How well do first-principles methods describe Te (P3121)?

### Thermal expansion at 300 K
| source | value | notes |
|---|---|---|
| DFT (PBEsol) | 13.91 10⁻⁶/K | calculated |
| PET-OMAD-S (machine-learned potential) | -4.101 10⁻⁶/K | calculated |
| r2SCAN meta-GGA | 29.06 10⁻⁶/K | calculated |
| measured | 17 10⁻⁶/K | 273 to 373 K |
| measured | 16.75 10⁻⁶/K | hexagonal, 293 K |
| measured | 16.7 10⁻⁶/K | trigonal, average over directions |
| measured | 16.8 10⁻⁶/K | A8, 313 K |

### C44
| source | value | notes |
|---|---|---|
| PET-OMAD-S (machine-learned potential) | 45.63 GPa | calculated |
| DFT (PBEsol) | 45.53 GPa | calculated |
| PET-MAD-S 1.6 (machine-learned potential) | 22.65 GPa | calculated |
| RPBE | 25.02 GPa | calculated |
| DFT-LDA | 49.14 GPa | calculated |
| PET-MAD-S 1.6+D3(BJ) (machine-learned potential) | 27.72 GPa | calculated |
| r2SCAN meta-GGA | 23.91 GPa | calculated |
| DFT (PBE) | 55.83 GPa | calculated |
| measured | 31.4 GPa | trigonal, adiabatic |
| measured | 31 GPa | - |
| measured | 30.94 GPa | trigonal, single crystal, 298 K |

### Entropy at 300 K
| source | value | notes |
|---|---|---|
| r2SCAN meta-GGA | 50.63 J/(K mol Te) | calculated |
| DFT (PBEsol) | 48.8 J/(K mol Te) | calculated |
| PET-OMAD-S (machine-learned potential) | 48.03 J/(K mol Te) | calculated |
| measured | 49.7 J/(mol K) | standard entropy, trigonal, 298 K |
| measured | 11.88 cal/(mol K) | standard entropy, hexagonal |
| measured | 49.497 J/(mol K) | standard entropy, A8, 298.15 K |
| measured | 49.221 J/(mol K) | standard entropy, 298 K |